DFT results

* In2GaP3 (I-4m2): PET-OMat-S (machine-learned potential) lattice thermal conductivity at 300 K, averaged over x, y and z 38.89 W/m-K, lattice thermal conductivity perpendicular to the c axis at 300 K 42.74 W/m-K, average κL at 300 K (isotopically pure) 39.70 W/m-K
* 2H-CuScO2 (P63/mmc, #194): LDA (VWN) calculated lowest direct bandgap 2.339 eV; vs experimental value: CuScO2 (3-layer polytype, R-3m): optical gap = 3.88 eV (powder, UV-vis absorption spectra)